Compound, Space group, Case, measured, Functional, Remark, Result
Hg3Ga2S2Br4, P-1, -, -, r2SCAN+rVV10, -, D_calc 6.13 g/cm³; formation energy ΔEcp relative to the most competing phases -5 meV/atom; cohesion energy 2.52 eV atom⁻¹
Zr2CH2, P-3m1, -, -, r2SCAN+rVV10, -, ΔHf -0.9 eV atom⁻¹
hexagonal Na3Sb, -, -, -, DFT (r2SCAN), -, electron effective mass m* 0.12 m_0
InI2Cl, I4/mmm, -, -, "r2SCAN+rVV10, harmonic", -, "lowest zone-center optical phonon frequency from r2SCAN (imaginary modes shown as negative) -76 cm⁻¹; r2SCAN maximum zone-center phonon frequency without the nonanalytic correction 256 cm⁻¹; ω_min at cell-doubling q-points (r2SCAN, negative if imaginary) -78 cm⁻¹; max. imag. phonon freq. (r2SCAN, listed as negative, 0 if none) -78 cm⁻¹; ω_max (r2SCAN) 266 cm⁻¹"
SrAg5In, I-4m2, -, -, DFT (r2SCAN), -, magnetization M 0.0 μ_B/atom
ordered Hf0.75Ti0.25O2, P-43m, -, -, DFT-PBEsol, doubtful: two programs disagree under PBEsol, static k value 31
RuOsAl2, P4/mmm, -, -, PET-OMAD-S (machine-learned potential), -, bulk modulus B0 220 GPa
W2O2BrCl3, Cm, -, -, r2SCAN+rVV10, -, magnetization M 0.0 μ_B/atom
Al3BO6, P-1, -, -, DFT (r2SCAN), -, rigidity modulus 160 GPa; Young's modulus 386 GPa
monoclinic ZrO2, P21/c, at 3 GPa, "ZrO2 (P21/c) at ambient pressure: volume = 11.73 Å³/atom (298 K, diffraction)", DFT-PBEsol, -, atomic volume 11 Å^3/atom
BiSbSe2Te, R3m, "ultrathin sheet, 2 layers thick", -, PET-OMat-S+D3(BJ) (machine-learned potential), -, cleaving energy 0.4 J/m^2
BaZnAsP, P4/nmm, -, -, r2SCAN+rVV10, -, ΔHf -0.8 eV atom⁻¹
γ-In2Se3, -, -, "In2Se3 (phase not stated): density = 5.67 g/cm³ (300 K), cohesive energy = 3.05 eV per atom (heats of formation)", r2SCAN+rVV10, -, D_calc 5.37 g/cm³; formation energy ΔEcp relative to the most competing phases -20 meV/atom; cohesion energy 3.35 eV atom⁻¹
NbRuN, P4/nmm, -, -, DFT-PBEsol, -, bulk modulus B0 308 GPa
Be3Cd2Si5P10, C2, -, -, DFT-PBE, -, atomic volume 19 Å^3/atom
CoAgAl2, Fm-3m, -, -, DFT-PBEsol, -, bulk modulus B0 148 GPa
CsClF, I4/mmm, -, -, DFT (r2SCAN), -, atomic volume 29 Å^3/atom
InGa2As3, I-4m2, -, -, PET-OMAD-S (machine-learned potential), without LO-TO splitting, top zone-centre optical mode 246 cm⁻¹
Cs2AuF, P2_1/m, -, -, r2SCAN+rVV10, -, D_calc 5.71 g/cm³; formation energy ΔEcp relative to the most competing phases 85 meV/atom; cohesion energy 3.10 eV atom⁻¹
ordered CdTe0.75Se0.25, P-43m, -, -, DFT-PBEsol, -, shear sound speed (polycrystalline) 1.573 km s⁻¹; Debye temperature (elastic) 164.8 K
InCrSe2, P63/mmc, -, -, DFT (r2SCAN), -, atomic volume 23 Å^3/atom
NbW2S6, Cm, "ultrathin sheet, 2 layers thick", -, rVV10, -, cleaving energy 0.5 J/m^2
CoCuAl3, P3m1, -, -, DFT-PBEsol, -, lowest q = 0 optical phonon frequency ν_opt (minus sign if imaginary) 182.7 cm⁻¹; basal-plane ρe-ph at 300 K 5.765 μΩ cm; phonon contribution to the c-axis resistivity at 300 K 9.335 μΩ cm; electron-phonon interaction constant lambda 0.134; electron mean free path λ (300 K) 25.24 nm
MgCdS2, P-4m2, +3% biaxial strain in the (001) plane, -, GW (G0W0@PBE), -, calculated smallest direct gap 3.253 eV
YScAlN3, P3m1, -, -, DFT-PBEsol, doubtful: the gap is so narrow that the bands may be inverted, harmonic mean of the directional hole effective masses 0.426 m_0
RbFeTe2, F222, -, -, r2SCAN+rVV10, -, min(E_non-FM) − EFM -325 meV per magnetic atom
NbVMo, I4mm, -, -, SevenNet-l3i5 (machine-learned potential), -, lowest q = 0 optical phonon frequency ν_opt (minus sign if imaginary) 153.9 cm⁻¹
CsAu3S2, P-3m1, -, -, DFT (r2SCAN), -, magnetization M 0.0 μ_B/atom
Sr2Pt4Si, I-4, -, -, DFT (r2SCAN), -, D_calc 10.02 g/cm³; cohesion energy 5.21 eV atom⁻¹; electronic density of states at the Fermi level N(EF) 0.26 per eV per atom
TaOF3, P-1, -, -, r2SCAN+rVV10, -, atomic volume 13 Å^3/atom
NbB2, P6_3/mmc, -, NbB2 (P6/mmm): linear thermal expansion coefficient = 8 10⁻⁶/K (300 to 1300 K), "PBEsol, quasi-harmonic to first order", -, average linear thermal expansion coefficient at 300 K (PBEsol) 6.0 ×10⁻⁶ K⁻¹; PBEsol mean coefficient of linear thermal expansion (CLTE) between 300 and 1000 K 7.7 ×10⁻⁶ K⁻¹; PBEsol Grüneisen parameter γ at 300 K 1.41
LaMgAs, P4/nmm, -, -, DFT (r2SCAN), -, magnetization M 0.0 μ_B/atom